crystal & symmetry & method & remark & result & experiment \\
\hline
RbSnH & P2$_{1}$/m, monoclinic & PET-MAD-S 1.6 (machine-learned potential) & - & lowest optical phonon frequency at Γ (imaginary shown as negative) 60.74 cm-1 & - \\
ErAu$_{2}$ & I4/mmm, tetragonal & rVV10 & - & V/N 21.2 Å^3/atom & volume 19.94 Å³/atom (diffraction) \\
C$_{9}$H$_{11}$N$_{3}$O$_{2}$ & Cc, monoclinic & r2SCAN+rVV10 & - & energy offset between the first and second valence bands 0.00 eV & - \\
BiRhTiO$_{6}$ & P312, trigonal & r²SCAN & - & imaginary part of the interband dielectric function at 0.5 eV 25; imaginary part of the interband dielectric function at 0.75 eV 29; imaginary part of the interband dielectric function at 1 eV 24; imaginary part of the interband dielectric function at 1.25 eV 9.5; imaginary part of the interband dielectric function at 1.5 eV 2.3; imaginary part of the interband dielectric function at 2 eV 1.5 & - \\
RuCuZn$_{4}$ & Cmmm, orthorhombic & r²SCAN & - & width of the hyperbolic region 0.00 eV; average imaginary part of the interband relative permittivity (800–2500 nm) 20 & - \\
P31c Si3N4(10-10) on I41/a SrWO4(001) & - & r2SCAN+rVV10 & - & work of separation W$_{sep}$ 1.36 J/m2; shortest interatomic distance across the interface 1.66 angstrom; potential step due to the interface dipole 1.20 eV & - \\
InGaP$_{2}$(001) [zincblende (100)] on top of ZnSe(100), coincidence cell 2 & - & HSE06 & not checked against measurements & barrier height for holes going from InGaP$_{2}$ to ZnSe 0.14 eV; barrier height for electrons going from ZnSe to InGaP$_{2}$ -0.41 eV & - \\
Y4NiRu2 & R-3m & r²SCAN & - & elastic constant C$_{11}$ 127 GPa; elastic constant C$_{12}$ 66.6 GPa; elastic constant C$_{13}$ 74.2 GPa; elastic constant C$_{33}$ 109 GPa; elastic constant C$_{44}$ 48.7 GPa; elastic constant C$_{14}$ 18.5 GPa & - \\
TiNi$_{5}$P & P4/mmm, tetragonal & r²SCAN & - & B$_{0}$ 207 GPa & - \\
Ca$_{2}$YScSe$_{4}$ & P2/m, monoclinic & r²SCAN & - & V/N 23.8 Å^3/atom & - \\
CoAl$_{2}$Se$_{4}$ & R$\bar{3}$m, rhombohedral & r2SCAN+rVV10 & - & G-modulus 20.8 GPa; E 52.7 GPa; Poisson ratio 0.27; ρ 4.45 g/cc; bulk modulus 34.9 GPa; universal anisotropy index A^U 2.0 & - \\
Ba$_{2}$MgAg$_{3}$As$_{4}$ & P$\bar{4}$m2, tetragonal & r²SCAN & - & number of 5p electrons per barium atom in filled states 6.0; mean energy of the filled barium 5p states measured from the Fermi level -13.72 eV; number of 4d electrons per silver atom in filled states 9.8; mean energy of the filled silver 4d states measured from the Fermi level -4.86 eV; number of 4s electrons per arsenic atom in filled states 1.8; mean energy of the filled arsenic 4s states measured from the Fermi level -10.74 eV & - \\